| formula | symmetry | system | functional | remark | coefficient of linear expansion at 300 K averaged over the three principal axes [ppm/°C] | thermodynamic Grüneisen parameter γ_th at 300 K | constant-pressure heat capacity (Cp) at 300 K [J/(mol K)] | entropy S at T = 298.15 K [J/(mol K)] | expt. |
|---|---|---|---|---|---|---|---|---|---|
| TiN | F-43m | - | PET-OMAD-S (machine-learned potential) | - | 2.721 | 0.641 | 36.82 | 32.42 | TiN (Fm-3m): standard entropy = 7.24 cal/(mol K) (298 K, nonstoichiometric compound); TiN (rock-salt, Fm-3m): heat capacity = 37.07 J/(mol K) (298 K); TiN (δ, Fm-3m): linear thermal expansion coefficient = 9.35 10⁻⁶/K (293 to 1273 K) |
| chalcopyrite cadmium germanium phosphide (CdGeP2) | - | - | PET-OMAD-S (machine-learned potential) | - | 5.132 | 0.656 | 89.64 | 123.12 | linear thermal expansion coefficient = 3.2 10⁻⁶/K (300 K), standard entropy = 135.6 J/(mol K) |
| CsCl-type cesium iodide (CsI) | #221 | at 0.5 GPa | DFT-LDA | - | 32.73 | 1.948 | 52.36 | 114.72 | CsI (B2, Pm-3m) at ambient pressure: standard entropy = 123.1 J/(mol K) (298.15 K); CsI (CsCl structure, Pm-3m) at ambient pressure: Grüneisen parameter = 2 (298 K, thermal expansion data); CsI (CsCl type, Pm-3m) at ambient pressure: linear thermal expansion coefficient = 48.6 10⁻⁶/K, heat capacity = 51.52 J/(mol K) |
| Mo6AlSn | #200 | - | GGA-PBEsol | - | 6.087 | 1.758 | 187.44 | 222.80 | - |
| oP10-iron tetraboride (FeB4) | - | - | r2SCAN meta-GGA | - | 5.647 | 1.375 | 73.90 | 47.140 | - |
| Fe | Fm-3m | - | DFT-LDA | doubtful | 8.532 | 2.152 | 24.10 | 25.72 | Fe (Im-3m): linear thermal expansion coefficient = 12.1 10⁻⁶/K (pure), Grüneisen parameter = 1.7 (298 K, from compiled expansion); Fe (bcc, Im-3m): heat capacity = 25 J/(mol K) (293 K); Fe (α, Im-3m): standard entropy = 27.28 J/(mol K) (298.15 K) |
| Cu3In2RhO6 | #12 | - | PET-OMAD-S (machine-learned potential) | - | 7.214 | 1.134 | 239.0 | 273.0 | - |
| AlN (aluminum nitride) | #216 | - | r2SCAN meta-GGA | - | 2.938 | 0.792 | 29.72 | 19.358 | AlN (P63mc): heat capacity = 30.4 J/(mol K) (ceramic, 98-99.8% purity), standard entropy = 20.17 J/(mol K) (298.15 K); AlN (wurtzite, P63mc): linear thermal expansion coefficient = 4 10⁻⁶/K |